formula & space group & case & method & remark & result & measured \\
\hline
orthorhombic CoSn2O5 & Cmcm & - & r²SCAN+U and PBEsol+U & - & ion-clamped dielectric constant 4.46; ionic dielectric constant 5.71; refraction index 2.11; linear birefringence 0.093; reflectivity below the band gap 0.128; electronic polarizability αe 13.4 Å³ per formula unit & - \\
3R-CuInO2 & - & - & DFT-LDA & without LO-TO splitting & highest Γ-point phonon frequency 676 cm⁻¹ & highest zone-centre phonon = 678 cm⁻¹ (3-layer polytype, powder, Raman) \\
CdGa2SiO6 & R3 & - & optB88-vdW & doubtful & orientationally averaged effective hole mass (harmonic average) 2.202 m0 & - \\
HfZn3 & P63/mmc & (11-20) surface & r2SCAN meta-GGA & - & work function φ 4.4 eV & - \\
rhombohedral Ba3Rh2O9 & R-3c & - & HSE06 hybrid DFT & - & calculated band gap 2.2 eV & - \\
rhombohedral Mg4PdCu2 & R-3m & - & r2SCAN meta-GGA & - & ρλ product along the least favorable axis 12.8 ×10⁻¹⁶ Ω m² & - \\
orthorhombic WTe2 & Pmn21 & - & SCAN & without LO-TO splitting & highest Γ-point phonon frequency 242 cm⁻¹ & - \\
cubic Ba2FeBiO6 & Fm-3m & - & MACE-MPA-0 (machine-learned potential) & not the ground state & polycrystalline shear modulus in the Voigt-Reuss-Hill approximation 63.27 GPa; E_VRH 160.4 GPa; elastic constant C11 186.1 GPa; elastic constant C12 79.90 GPa; elastic constant C44 71.11 GPa; VRH Poisson's ratio 0.268 & - \\